Task: estimate the r2SCAN+D4 result for Bi4BrCl3 (Cm).
Answer: mean atomic volume 32.9 Å3/atom

Task: estimate the PBE result for BeRhCaSi₂ (P4/nmm, No. 129).
Answer: mean atomic volume 16.2 Å3/atom

Q: What does HSE06 give for TaHg₂LiF₈ (C2/c, No. 15)?
A: The mean atomic volume is 18.0 Å3/atom.

Q: What does r2SCAN+rVV10 give for ZrLa₃Sb₅ (P6₃/mcm, No. 193)?
A: The mean atomic volume is 28.4 Å3/atom.

Task: estimate the r2SCAN result for AuGa8 (I4/mmm).
Answer: mean atomic volume 17.6 Å3/atom

Task: estimate the r2SCAN+rVV10 result for CsCuTe4 (P212121).
Answer: mean atomic volume 37.5 Å3/atom

Q: What does WC give for cubic Rb₂Se ((001) in-plane biaxial strain of -2.25%)?
A: The mean atomic volume is 41.2 Å3/atom.
Experiment gives unstrained Rb2Se (Fm-3m) a volume of 42.97 Å³/atom (diffraction).

Q: What does r2SCAN give for SrCaRh4As4 (P4/mmm) (no spin)?
A: The mean atomic volume is 19.2 Å3/atom.

Task: estimate the r2SCAN result for Al₂CdGeN₄ (Pmn2₁, No. 31).
Answer: mean atomic volume 11.7 Å3/atom

Task: estimate the PET-MAD-S 1.6 (machine-learned potential) result for zinc-blende AlP (at 2 gigapascals).
Answer: mean atomic volume 20.0 Å3/atom

Q: What does r2SCAN give for NiFe₃As₄ (Pmc2₁, No. 26)?
A: The mean atomic volume is 14.1 Å3/atom.

Task: estimate the SCAN result for AlGaP₂ (P3m1, No. 156) (at 8 gigapascals).
Answer: mean atomic volume 19.0 Å3/atom

Task: estimate the r2SCANh result for FeAgLi₂F₆ (R3, No. 146).
Answer: mean atomic volume 11.4 Å3/atom

Q: What does PBE give for VMnFe2 (Fm-3m)?
A: The mean atomic volume is 11.7 Å3/atom.

Q: What does r2SCAN give for Sn₂Ag₂Sr (I4/mmm, No. 139)?
A: The mean atomic volume is 25.7 Å3/atom.
Experiment gives Sn2Ag2Sr (I4/mmm) a volume of 25.58 Å³/atom (diffraction).

Q: What does r2SCAN+U give for Li2MnVO4 (Pc)?
A: The mean atomic volume is 9.2 Å3/atom.

Task: estimate the PBE result for AlCa₃N₃ (C2/m, No. 12).
Answer: mean atomic volume 14.8 Å3/atom

Task: estimate the PBEsol result for AgMo (P4/nmm).
Answer: mean atomic volume 16.2 Å3/atom

Task: estimate the r2SCAN+rVV10 result for ThCr2Si2-type Ru₂BaAs₂ (I4/mmm, No. 139).
Answer: mean atomic volume 21.1 Å3/atom

Q: What does PBEsol give for Al₄Pt₁₅Np (P4/mmm, No. 123)?
A: The mean atomic volume is 15.1 Å3/atom.

Q: What does PET-OMAD-S (machine-learned potential) give for SiO₂ (Cc, No. 9) (at 6 gigapascals)?
A: The mean atomic volume is 12.5 Å3/atom.
In experiments on SiO2 (Cc) at ambient pressure, the volume is 14.74 Å³/atom (diffraction).

Q: What does r2SCAN give for TaBa₂O₄ (I4/mmm, No. 139)?
A: The mean atomic volume is 16.0 Å3/atom.

Q: What does r2SCAN+U give for CsCr2F6 (P212121)?
A: The mean atomic volume is 18.1 Å3/atom.

Q: What does PBE give for W₂Ta₃Ge₃B (P6₃/mcm, No. 193)?
A: The mean atomic volume is 14.9 Å3/atom.